## ZrTiO4 (space group P2/c)
r²SCAN+rVV10 results
calculated band gap: 3.5 eV
expt.: ZrTiO4 (alloy, Pbcn): band gap = 3.65 eV (diffuse reflectance at room temperature)

## TaVGe (space group I4/mmm)
SCAN results
calculated band gap: 0.0 eV

## GeNb2Te4 (space group P21/c)
hybrid DFT (HSE06) results
calculated band gap: 0.2 eV

## Hf2Mg2Nb (space group I4/mmm)
AM05 results
calculated band gap: 0.0 eV